Simulation summary

With HSE06+SOC, we obtain for InAsP (P fraction 0.1875)/InAs, strained to AlAs$_{0.0625}$Sb$_{0.9375}$ (001) a conduction band discontinuity ΔE$_c$ (positive if higher in the second layer) of -0.0781 eV, a valence band discontinuity ΔE$_v$ (positive if higher in the first layer) of -0.0410 eV, a computed band gap of the first layer of 0.346 eV and a computed band gap of the second layer of 0.227 eV. Calculations on CaScGa$_2$Al$_2$ (#164) with r2SCAN yield an EFG V$_{zz}$ (Ca) of -0.41 ×10²¹ V/m², an asymmetry parameter of the electric field gradient at Ca of 0.00, a magnitude of C$_Q$(Ca) of 0.401 MHz, a frequency of the uppermost Ca NQR line of 0.086 MHz, an EFG V$_{zz}$ (Sc) of -0.46 ×10²¹ V/m² and an asymmetry parameter of the electric field gradient at Sc of 0.00. Calculations on the Mössbauer signal from 121Sb nuclei in CsZnSbTe$_3$ (#63) with r2SCAN+rVV10 yield an isomer shift (IS) at the Sb site relative to InSb of -6.56 mm/s, an antimony nuclear quadrupole coupling e²Qq of -1.12 mm/s, an EFG V$_{zz}$ (Sb) of 2.56 ×10²¹ V/m² and an asymmetry parameter of the electric field gradient at Sb of 0.16. With AM05, we obtain for TaAu$_3$ (#59) (remark: doubtful: it includes the strain energy of another functional's geometry) an E$_f$ of -0.05 eV atom⁻¹. Calculations on C8H8ClNO (Cc) with r2SCAN+rVV10 yield a hole eff. mass (3° from bc-plane normal) of 2.5 m₀, a hole effective mass m$_h$* at 3° from [001] of 7.4 m₀ and a m$_h$* (∥ b) of 26 m₀. Calculations on UTcC$_2$ (#62) with r2SCAN yield a ħω_p of 1.81 eV, an RMS Fermi velocity of 1.81 ×10⁵ m/s, a ρ·λ of 30.9 ×10⁻¹⁶ Ω m², a min. plasma freq. of 1.76 eV, a maximum Drude plasma frequency of 1.83 eV and a ρλ product along the best axis of 30.1 ×10⁻¹⁶ Ω m². When MoB2 (phase not stated) is measured, the Young's modulus is 569 GPa. With r2SCAN, we obtain for beta-MoB$_2$ a rigidity modulus of 237 GPa and an E of 567 GPa. Calculations on CuCdAlTe$_3$ (#8) with HSE06+SOC yield an undoped electrical conductivity over relaxation time along the best-conducting direction at 900 K of 0.0015 ×10¹⁸ per Ω m s, a relaxation-time-normalized conductivity at 900 K (undoped, second-highest principal value) of 0.00067 ×10¹⁸ per Ω m s and an electrical conductivity divided by relaxation time (undoped, third-best conducting axis, 900 K) of 0.00038 ×10¹⁸ per Ω m s. With r2SCAN+rVV10, we obtain for K$_2$NaSbSe$_4$ (#121) an energy above the hull (EAH) of 0.0 meV atom⁻¹, a cohesive energy of 3.06 eV atom⁻¹, a density of 3.85 g/cc and a formation energy per atom including spin-orbit coupling of -0.986 eV atom⁻¹. Calculations on Nb$_3$CuC (#63) with r2SCAN yield a cell volume per atom of 14.5 A^3/atom. With EAM (force field), we obtain for Ni$_3$Co$_2$Pt (#6) a bulk modulus K of 188 GPa. Calculations on AuAl$_{36}$B$_{11}$N$_{48}$ (#1) with HSE06 yield a computed VBM–CBM gap of 1.32 eV. Calculations on LaAlO$_3$ (#221) (keeping the LaTiO$_3$ lattice) with PBEsol yield a min. optical phonon freq. at Γ (imag. as negative) of 34.32 cm⁻¹. With HSE06, we obtain for Ba$_2$CuAgAu$_6$ (#12) a computed VBM–CBM gap of 0.00 eV. With r2SCAN, we obtain for a (100)-oriented surface of EuNiGe$_3$ (#107) (6.4 Å slab) a surface formation energy of 0.90 J/m^2. With r2SCAN, we obtain for Sr2MgGa2 (C2/m) a C$_{abs}$/V of a small sphere in water (400–700 nm) of 20 μm²/μm³ and a C$_{abs}$/V of a small sphere in water (700–1350 nm) of 6.9 μm²/μm³. Calculations on AlRh (#141) with r2SCAN yield an in-plane ρ$_0$ × λ (⊥ c) of 7.660 10⁻¹⁶ Ω m² and a (ρλ)_c of 7.751 10⁻¹⁶ Ω m². Calculations on ThOI$_2$ (#160) with rev-vdW-DF2 yield a modulus of rigidity (Hill average) of 19.36 GPa, a polycrystalline Young's modulus (Hill) of 50.07 GPa, a C11 of 135.9 GPa, a C12 of 64.15 GPa and a C13 of 8.24 GPa. Measurements on HgTe (F-43m) find a volume of 33.50 Å³/atom (diffraction). With r2SCAN, we obtain for HgTe (F-43m) a cell volume per atom of 35.4 A^3/atom. Calculations on ScTaN$_2$O (#46) with r2SCAN yield a min. optical phonon freq. at Γ (imag. as negative) of -40.10 cm⁻¹, an average high-frequency dielectric constant of 9.259 and a direction-averaged n(0) of 3.043. With r2SCAN+rVV10, we obtain for monolayer PtTe2 on Zr(0001) (remark: the sheet didn't stay whole) an unrelaxed work of separation W$_{sep}$ of 2.23 J/m^2, an interface distance d of 2.41 Å, a WF of the contact of 4.29 eV and a VL shift on addition of the two-dimensional layer of 0.368 eV. With r2SCAN, we obtain for SrAu3Be (P4/nmm) a shortest Au–Be distance of 2.27 Å and a shortest Sr–Au distance of 3.26 Å. Calculations on CaLaZnSi$_3$ (#69) with r2SCAN yield an ε$_2$^inter(3 eV) of 14 and an ε$_2$^inter(5 eV) of 7.8. Calculations on V$_4$Ru$_5$In (#123) with r2SCAN yield a Curie point T$_c$ of 214 K, a T$_{MF}$ of 266 K, a Curie–Weiss temperature of 263 K and an energy width of the spin-wave spectrum of 421 meV.